{"formula": "LiMnSiO4", "sg": "Cmcm, #63", "xc": "r²SCAN+U", "ρ_calc [g/cm3]": 3.75, "decomposition energy (negative if stable) [meV/atom]": 40}
{"formula": "RhAsO4", "sg": "I41md", "xc": "DFT (r2SCAN)", "formation energy from the elements [eV per atom]": -1.1}
{"formula": "NaFeSe2", "sg": "Pna21, #33", "xc": "DFT (r2SCAN)", "ρ_calc [g/cm3]": 3.72, "decomposition energy (negative if stable) [meV/atom]": 23, "atomisation energy per atom [eV per atom]": 3.47}
{"formula": "RuB2-type osmium diboride", "case": "+2.4% biaxial strain parallel to (010)", "xc": "DFT (PBEsol)", "longest Os bond length in the first coordination shell [angstrom]": 2.338, "strain perpendicular to the (010) plane [%]": -1.530}
{"formula": "KWB3O8", "sg": "P1, #1", "xc": "DFT (r2SCAN)", "atomic volume [Å³/atom]": 14}
{"formula": "Pa4U", "sg": "C2/m, #12", "xc": "DFT (r2SCAN)", "ρ_calc [g/cm3]": 16.12, "decomposition energy (negative if stable) [meV/atom]": 60, "atomisation energy per atom [eV per atom]": 6.13, "electronic DOS g(EF) [per eV per atom]": 2.06}
{"formula": "HfTaC2", "sg": "P4/mmm, #123", "xc": "DFT (LDA)", "remark": "without LO-TO splitting", "highest optical phonon frequency at Γ [1/cm]": 657}
{"formula": "β-silicon carbide", "xc": "DFT (PBE)", "atomic volume [Å³/atom]": 11, "expt.": "volume = 10.35 Å³/atom (diffraction)"}
{"formula": "D03 triiron aluminide", "xc": "DFT (PBE)", "largest local moment [μB]": 2.40, "μ_0M_s [T]": 1.47, "spin polarization ratio at the Fermi energy (absolute value) [%]": 52, "E(lowest non-FM order) − E(FM) [meV per magnetic atom]": 51, "expt.": "ordered moment = 2.14 μB (D03, for Fe, the other Fe site, not Fe1), saturation magnetisation = 1.1 T (293 K)"}
{"formula": "Ti2HfCN2", "sg": "P3m1", "xc": "DFT (PBEsol)", "formation energy from the elements [eV per atom]": -1.6}
{"formula": "Mg2HfZrO6", "sg": "R3", "xc": "DFT (PBE)", "bulk modulus B0 [GPa]": 147}
{"formula": "LaNi2Si2", "sg": "I4/mmm, #139", "xc": "DFT (r2SCAN)", "formation energy from the elements [eV per atom]": -0.8}
{"formula": "K3Au4", "sg": "R-3m, #166", "case": "compare: mixture", "xc": "DFT (PBEsol)", "PBEsol equilibrium volume [Å³/atom]": 28.83, "energy of formation ΔEf (GGA-PBEsol) [eV per atom]": -0.233}
{"formula": "YbGa2Al2", "sg": "I4/mmm, #139", "xc": "DFT (r2SCAN)", "phonon contribution to the resistivity at 77 K (Ziman formula, r2SCAN meta-GGA) [μΩ cm]": 3.09, "temperature coefficient of resistivity (TCR) due to electron-phonon scattering at 300 K, calculated with r2SCAN [% per K]": 0.36, "ρ_max/ρ_min over crystal directions": 1.62, "phonon-limited resistivity along the most conductive direction at 300 K [μΩ cm]": 16.21}
{"formula": "silver subfluoride (Ag2F)", "sg": "P-3m1", "case": "+2% uniaxial strain along [1-100], other dimensions held", "xc": "DFT (r2SCAN)", "remark": "without LO-TO splitting", "highest optical phonon frequency at Γ [1/cm]": 249}
{"formula": "Rb2CaCl4", "sg": "I4/mmm, #139", "xc": "r²SCAN+rVV10", "atomic volume [Å³/atom]": 33}
{"formula": "KVF5", "sg": "Pmc21", "xc": "PBE+U", "atomic volume [Å³/atom]": 16}
{"formula": "GaB3P4", "sg": "P-43m, #215", "xc": "PET-OMAD-S (machine-learned potential)", "bulk modulus B0 [GPa]": 136}
{"formula": "BiHC2O6", "sg": "C2, #5", "xc": "hybrid DFT (HSE06)", "computed E_gap [eV]": 5.3}
{"formula": "NiTe (nickel(II) telluride)", "sg": "R-3m, #166", "case": "isolated sheet, 2 layers thick", "xc": "PBE+D3(BJ)", "cleavage energy [J m⁻²]": 0.9}
{"formula": "Li2Mn3Te4", "sg": "I-42m, #121", "xc": "r²SCAN+rVV10", "decomposition energy (negative if stable) [meV/atom]": 24}
{"formula": "PtHf2N2I4", "sg": "C2/m, #12", "xc": "hybrid DFT (HSE06)", "computed E_gap [eV]": 1.7}
{"formula": "ZrFeAl5", "sg": "P4/mmm, #123", "xc": "DFT (r2SCAN)", "ρ_calc [g/cm3]": 4.13, "decomposition energy (negative if stable) [meV/atom]": 19, "atomisation energy per atom [eV per atom]": 4.44, "electronic DOS g(EF) [per eV per atom]": 0.41}
{"formula": "Sc2Os3Si", "sg": "P63/mmc, #194", "xc": "DFT (r2SCAN)", "formation energy from the elements [eV per atom]": -0.5}